PBEsol predicts that Sc2TaNbGe2 (space group P-4m2) (remark: without LO-TO splitting) has a highest phonon wavenumber at q = 0 (without LO–TO splitting) of 252 1/cm. LDA gives AuRb3I2 (space group I4/mmm, #139) (remark: without LO-TO splitting) a highest phonon wavenumber at q = 0 (without LO–TO splitting) of 98 1/cm. r2SCAN gives Ca2P2S6 (space group P2_1/c, #14) (remark: without LO-TO splitting) a highest phonon wavenumber at q = 0 (without LO–TO splitting) of 609 1/cm. r2SCAN gives Na6WP4 (space group P63mc) (remark: without LO-TO splitting) a highest phonon wavenumber at q = 0 (without LO–TO splitting) of 434 1/cm. HSE12 predicts that SnTi2 (space group P6_3/mmc, #194) (-3% biaxial strain in the (0001) plane) (remark: without LO-TO splitting) has a highest phonon wavenumber at q = 0 (without LO–TO splitting) of 321 1/cm. When Li3AsO4 (Pmn21) is measured, the highest zone-centre phonon is 870 cm⁻¹ (powder, infrared absorption). r²SCANh predicts that lithium arsenate (Li3AsO4) (space group Pmn2_1, #31) (remark: without LO-TO splitting) has a highest phonon wavenumber at q = 0 (without LO–TO splitting) of 845 1/cm. PBEsol gives K3NaMoWO8 (space group P3m1) (+1% uniaxial strain along [11-20]) (remark: doubtful: the cells may differ in a second way, such as a distortion that only some of them made, so their differences needn't come from the stated change; without LO-TO splitting) a highest phonon wavenumber at q = 0 (without LO–TO splitting) of 939 1/cm. PBEsol predicts that Sn2La2ZnMg (space group Immm, #71) (remark: without LO-TO splitting) has a highest phonon wavenumber at q = 0 (without LO–TO splitting) of 245 1/cm. r2SCAN gives Mo2Cu3O9 (space group P-1, #2) (remark: without LO-TO splitting) a highest phonon wavenumber at q = 0 (without LO–TO splitting) of 956 1/cm. PET-OMat-S (machine-learned potential) gives Al2B3N5 (space group I-4m2, #119) (at 2 GPa) (remark: without LO-TO splitting) a highest phonon wavenumber at q = 0 (without LO–TO splitting) of 1103 1/cm. PBEsol predicts that Ti6Ta (space group I4/mmm, #139) (remark: without LO-TO splitting) has a highest phonon wavenumber at q = 0 (without LO–TO splitting) of 229 1/cm. r²SCAN+U predicts that Sr3CoTi2O9 (space group P-3m1) (remark: without LO-TO splitting) has a highest phonon wavenumber at q = 0 (without LO–TO splitting) of 825 1/cm. PET-OMat-S (machine-learned potential) predicts that V4CP2N (space group P-3m1) (remark: without LO-TO splitting) has a highest phonon wavenumber at q = 0 (without LO–TO splitting) of 651 1/cm. MACE-MPA-0 (machine-learned potential) gives Ru3Sc2Hf (space group P4/mmm, #123) (remark: without LO-TO splitting) a highest phonon wavenumber at q = 0 (without LO–TO splitting) of 274 1/cm. r2SCAN predicts that Cu4CoGe2S7 (space group C2) (remark: without LO-TO splitting) has a highest phonon wavenumber at q = 0 (without LO–TO splitting) of 392 1/cm. Experimentally, ZrW2O8 (P213) has a highest zone-centre phonon of 1030 cm⁻¹ (powder, 298 K, Raman). SevenNet-l3i5+D3(BJ) (machine-learned potential) predicts that zirconium tungstate (ZrW2O8) (space group P-3m1, #164) (remark: without LO-TO splitting) has a highest phonon wavenumber at q = 0 (without LO–TO splitting) of 996 1/cm.